First-principles data

Q: What does DFT (PBEsol) give for triclinic Fe2As2TeSe (P-1) (remark: doubtful)?
A: The hole effective mass (harmonic mean over directions) is 1.158 m0.

Task: estimate the DFT (r2SCAN) result for hexagonal Dy8CoGa3 (P63mc).
Answer: shear modulus 31.3 GPa, modulus of elasticity 79.6 GPa, Poisson's ratio 0.27, ρ 8.80 g/cm³, B 57.4 GPa and universal anisotropy index A^U 0.59

Q: What does DFT (r2SCAN) give for La2Mg16Ag (R3m)?
A: The lanthanum 5d occupation number per atom is 3.0, the band center ε_5d − EF of occupied La states is -1.16 eV, the lanthanum 4f occupation number per atom is 0.1, the band center ε_4f − EF of occupied La states is -0.82 eV, the silver 4d occupation number per atom is 9.9 and the band center ε_4d − EF of occupied Ag states is -4.79 eV.

Task: estimate the DFT (PBEsol) result for MnSO4 (Cmcm) (-3.6% biaxial strain in the (001) plane).
Answer: largest atomic spin magnetic moment 4.073 Bohr magnetons, energy relative to the unstrained structure 13.17 meV atom⁻¹ and average of the two in-plane principal stresses (tension taken as positive) -4.942 GPa
When unstrained MnSO4 (orthorhombic, Cmcm) is measured, the ordered moment is 4.8 μB (for Mn, 4.2 K).

Q: What does DFT (r2SCAN) give for SrRhPtGe2 (I-4m2) (remark: elastically unstable)?
A: The elastic stiffness C11 is 145 GPa, the elastic stiffness C12 is 37.4 GPa, the elastic stiffness C13 is 69.5 GPa, the elastic stiffness C33 is 108 GPa, the elastic stiffness C44 is 61.0 GPa and the elastic stiffness C66 is -11.0 GPa.

Q: What does hybrid DFT (HSE06) give for the (10-11) surface of NiF3 (R-3) (ending in F over F and Ni, from the bulk band edges) (remark: The electron affinity lies outside the usual range, so it may be wrong)?
A: The conduction band minimum below the vacuum level is 9.49 eV.

Q: What does hybrid DFT (HSE06) give for tetragonal TiNbCu6 (P4/mmm)?
A: The wavenumber of the lowest-lying optical phonon at the Brillouin zone centre (negative if imaginary) is -75.45 cm⁻¹.

Task: estimate the r2SCAN with HSE06 band edges result for a strontium vacancy in Ruddlesden–Popper Sr3Ti2O7 (I4/mmm) (at (0, 0, 0.18), Wyckoff 4e, for the growth condition that minimizes the defect's E_f).
Answer: defect formation energy E^f for a mid-gap Fermi level 1.70 eV

Task: estimate the r2SCAN with spin–orbit coupling result for electrons in hexagonal KSnAs (P63mc) (remark: The undoped crystal's own electrons and holes change the coefficient by 10 μV/K or more up to 10¹⁸ per cm³ at 900 K, and the second set's often at heavier doping and lower temperature too. Those values hang on the gap, and on giving electrons and holes the same relaxation time. r2SCAN usually makes a gap too narrow. HSE06 gives these bands a gap of 0.87 eV).
Answer: absolute Seebeck coefficient S(T = 900 K) at doping level N = 1e+18 cm⁻³ -476 μV K⁻¹, absolute Seebeck coefficient S(T = 900 K) at doping level N = 1e+19 cm⁻³ -402 μV K⁻¹, absolute Seebeck coefficient S(T = 900 K) at doping level N = 1e+20 cm⁻³ -250 μV K⁻¹ and absolute Seebeck coefficient S(T = 900 K) at doping level N = 1e+21 cm⁻³ -113 μV K⁻¹

Task: estimate the DFT-LDA result for trigonal SiBiTe3 (P-31m).
Answer: CBM effective mass 0.18 m0

Task: estimate the DFT (r2SCAN) result for the (1 0 0) facet of orthorhombic Al8GeO14 (Pmc21) (atoms: as cut) (remark: a learned potential puts a cut that couldn't be used 0.40 J/m² lower).
Answer: surface semi-local DFT ionization potential (IP) 5.78 eV and surface electron affinity (semilocal DFT) 3.09 eV

Task: estimate the DFT (r2SCAN) result for a self-trapped electron in argyrodite Cu8SiSe6 (Pmn21) (remark: By its imaginary polar vibration the perfect crystal would distort at 0 K, and these numbers are for the undistorted form; no self-trapped carrier was found).
Answer: polaron stabilization energy 0.00 eV

Task: estimate the PET-MAD-S 1.6 (machine-learned potential) result for orthorhombic Ba2Cu3S5 (Cmmm) ((001) in-plane biaxial strain of +2%) (remark: without LO-TO splitting).
Answer: highest-frequency Γ mode without LO–TO splitting 344 cm⁻¹

Q: What does r2SCAN+U give for Sr3CaMn2FeO10 (I4mm)?
A: The Vzz(Ca) is -1.41 ×10²¹ V/m², the calcium electric field gradient (EFG) asymmetry parameter is 0.00, the Ca quadrupolar coupling constant CQ (absolute value) is 1.39 MHz, the highest-frequency Ca NQR line is 0.299 MHz, the Vzz(Fe) is 0.15 ×10²¹ V/m² and the iron electric field gradient (EFG) asymmetry parameter is 0.00.

Task: estimate the hybrid DFT (HSE06) result for rhombohedral TlAg6F12 (R-3).
Answer: calculated min. direct gap 0.34 eV and calculated band gap including spin-orbit coupling 0.33 eV

Q: What does DFT (r2SCAN) give for K3PO3S (P21/m)?
A: The distance to the convex hull is 0.0 meV atom⁻¹, the atomisation energy per atom is 4.30 eV atom⁻¹ and the ρ is 2.46 g/cm³.

Task: estimate the DFT (r2SCAN) result for tetragonal Fe2PdPt (P4/mmm).
Answer: elastic stiffness C11 260 GPa, elastic stiffness C12 181 GPa, elastic stiffness C13 153 GPa, elastic stiffness C33 295 GPa, elastic stiffness C44 99.7 GPa and elastic stiffness C66 130 GPa

Q: What does r2SCAN+rVV10 with independent particles and HSE06's gap give for rhombohedral NaDyS2 (R-3m)?
A: The Abbe value is 16.1, the spread in the absorption edge across light polarizations is 0.01 eV, the ion-clamped dielectric constant within the independent-particle approximation (IPA) is 4.94, the theoretical maximum solar cell efficiency for a film 500 nm thick is 0.0 % and the absorption coefficient at 589 nm is 0.00 per μm.

Task: estimate the DFT (PBE) result for ZrSnS3 (Pnma).
Answer: calculated min. direct gap 1.06 eV
When it is measured, the band gap is 1.21 eV (powder, optical measurement).

Task: estimate the r2SCAN with the coupling to phonons result for monoclinic Mg7In5 (C2/m).
Answer: electronic heat capacity coefficient calculated with r2SCAN, after any correction for spin-orbit interaction 17.03 mJ/(mol K²)

Q: What does PBEsol+DMFT give for Nb2Co4AlGa (P4/mmm) (1 + 1 superlattice)?
A: The maximum long-time d-shell magnetic moment in the paramagnetic phase is 0.547 Bohr magnetons, the largest instantaneous d-shell magnetic moment is 1.700 Bohr magnetons and the ratio of the quasiparticle effective mass to the band mass is 2.005.

Task: estimate the DFT (r2SCAN) result for orthorhombic NiAuIn (Imma).
Answer: electronic density of states N(EF) with SO coupling 0.39 per eV per atom

Task: estimate the DFT (r2SCAN) result for B2 ZrCo (Pm-3m) (remark: metallic, and in good metals electrons carry most of the heat).
Answer: K/G 1.97, speed of longitudinal sound waves 5.44 km s⁻¹, transverse acoustic velocity 2.99 km s⁻¹, average elastic wave velocity vm 3.34 km s⁻¹, θD 390 K and minimum phonon thermal conductivity 0.98 W m-1 K-1
In the lab, ZrCo (Pm-3m) shows a Debye temperature of 347 K (polycrystal, from elastic constants, from ultrasonic elastic moduli at 3 K).

Q: What does r2SCAN+U give for TiV3O8 (Cc)?
A: The CB effective mass me* at 7° from the a* direction is 2.0 m0, the electron effective mass me* along the b direction is 2.4 m0 and the electron mass 7° off the c-axis is 12 m0.